- PbMnCl6 in C2/c: r2SCAN+U+rVV10 calculated least direct gap 1.25 eV, calculated band gap with spin-orbit coupling 1.13 eV
- orthorhombic SiAs in Pnnm, P = 8 GPa: r2SCAN+SOC calculated band gap 0.0 eV [measured: SiAs (C2/m) at ambient pressure: band gap 1.45 eV (powder, diffuse reflectance)]
- monoclinic ZrCl3 in C2/m: r2SCAN+rVV10 volume 25 Å³ per atom
- K2GeF6 in P-3m1: DFT-r2SCAN net magnetic moment 0.0 μB per atom
- La2PS in Pmmn: r2SCAN+rVV10 field gradient Vzz (P) 0.57 ×10²¹ V/m², field gradient's asymmetry (P) 0.83, field gradient Vzz (S) 0.32 ×10²¹ V/m², field gradient's asymmetry (S) 0.86, quadrupole coupling size (S) 0.539 MHz, highest NQR line (S) 0.301 MHz
- tetragonal CaAg2O4 in I4_1/a, Ni dopant on a Ca site, in equilibrium with the competing phases the host would decompose into: r2SCAN with HSE06 band edges formation energy with Fermi level in mid gap 2.38 eV
- Al2Sn(BO3)2F2 in I41/amd: r2SCAN with HSE06 band edges p type limit above valence band 0.98 eV, n type limit below conduction band 1.36 eV
- monoclinic Nd4N2Se3 in C2/c: DFT-r2SCAN (remark: 4f levels left out) energy above hull 0.0 meV/atom, density 6.43 g/cm³
- Rh4Pd3 in R-3m: DFT-PBEsol calculated band gap 0.0 eV
- rhombohedral Ba3(BO3)2 in R-3c: GW (G₀W₀@r2SCAN) calculated band gap 6.9 eV
- orthorhombic SrCaCuAu in Amm2: DFT-r2SCAN bulk modulus 40 GPa
- monoclinic GaS in C2/m, T = 300 K: r2SCAN+rVV10 lattice thermal conductivity 12 W/(m K), isotopically pure lattice thermal conductivity 13 W/(m K), lattice thermal conductivity in 100 nm grains 6.8 W/(m K), lattice thermal diffusivity 7.2 mm²/s, isochoric heat capacity 1.71 MJ/(m³ K), heat capacity weighted anharmonic linewidth percent of frequency 0.55 [measured: GaS (P63/mmc): thermal conductivity 10 W/(m K) (single crystal, in the basal plane, 295 K, steady-state heat flow)]
- Lu2Si2O7(010) covered by LuPd(110), coincidence cell 4: r2SCAN+rVV10 shortest distance across 2.07 Å, interface dipole 1.86 eV
- Ba2PdO4 in I4/mmm: DFT-r2SCAN plasma frequency 3.08 eV, rms Fermi velocity 3.23 ×10⁵ m/s, resistivity times mean free path 22.2 ×10⁻¹⁶ Ω m², lowest plasma frequency 0.50 eV, highest plasma frequency 3.75 eV, resistivity times mean free path along best axis 15.3 ×10⁻¹⁶ Ω m²
- tetragonal Sc2Cu4Ga3Al in P-4m2, Zn dopant on a Cu site (site 1 of 3), substitution level 1/16: MACE-MPA-0 (machine-learned potential) substitution energy -0.1 eV
- monoclinic Cd3Te2Se in Cc, F dopant on a Se site, at the defect's most favorable μ limit: r2SCAN+rVV10 with HSE06 band edges formation energy with Fermi level at valence band top (charge +1) 0.31 eV, formation energy with Fermi level at valence band top (charge -1) 2.85 eV
- K2HfIrO6 in Fm-3m: DFT-r2SCAN calculated band gap 0.0 eV
- cubic ScHfFe4 in F-43m: DFT-r2SCAN colour CIELAB (L*) 82, colour CIELAB (a*) 1, colour CIELAB (b*) 4, colour CIELAB (C*) 4
- hexagonal La6GaSb2 in P-62m: r2SCAN+rVV10 electrons per atom (filled shells, Ga 4p) 2.2, band centre from the Fermi level (filled shells, Ga 4p) -1.21 eV, electrons per atom (filled shells, Sb 5s) 1.5, band centre from the Fermi level (filled shells, Sb 5s) -9.39 eV, electrons per atom (filled shells, Sb 5p) 3.7, band centre from the Fermi level (filled shells, Sb 5p) -2.72 eV
- monoclinic Na3ScCl6 in P2_1/c: DFT-HSE06 calculated band gap 5.6 eV
- IrAl3 in P63/mmc, Pd substituting for Ir, 25% Pd: vdW-DF2 density of states within about 0.4 eV of the Fermi level 0.246 states/eV per atom
- monoclinic C28H14O6 in P2_1/c, P = 4 GPa: r2SCAN+D3(BJ) lattice constant a 6.495 Å, lattice constant b 7.368 Å, lattice constant c 16.89 Å, density 1.872 g/cm³, mean distance to the nearest neighbour 1.176 Å, shortest distance from C to its first shell of neighbours 1.075 Å
- monoclinic Mg3InGa3 in C2/m: DFT-r2SCAN field gradient Vzz (In) -3.78 ×10²¹ V/m², field gradient's asymmetry (In) 0.92, quadrupole coupling size (In) 70.6 MHz, highest NQR line (In) 10.9 MHz
- monoclinic Sr3Pt4Ge2 in C2/m: DFT-r2SCAN elastic constant (C11) 95.4 GPa, elastic constant (C12) 52.9 GPa, elastic constant (C13) 45.9 GPa, elastic constant (C22) 120 GPa, elastic constant (C23) 64.6 GPa, elastic constant (C33) 104 GPa